According to r²SCAN with HSE06 band edges, N on Sn's site in half-Heusler HfNiSn in F-43m (remark: further charges may be stable) has a no. of unpaired e⁻ (charge +1) of 0.00, a no. of unpaired e⁻ (charge 0) of 1 and a no. of unpaired e⁻ (charge -1) of 0.00.

According to DFT-r2SCAN, Sc2(CN2)3 (scandium carbodiimide) in R-3c has a pressure derivative of the highest mode frequency of 9.4 cm-1/GPa, a Gruneisen parameter of the highest phonon mode of 0.30, a minimum mode Grüneisen parameter for frequencies at or above 50 cm-1 of -4.9 and an incompressibility of 72 GPa.

According to r²SCAN+U+rVV10, C2H8N2O7V2Zn2 in P2_1 has a V/N of 9.8 Å^3/atom. Experiment gives it a volume of 10.08 Å³/atom (296 K, diffraction).

According to DFT-r2SCAN, Zr2Cu5Al in Pbam has a density of electronic states at ε_F of 0.50 per eV per atom.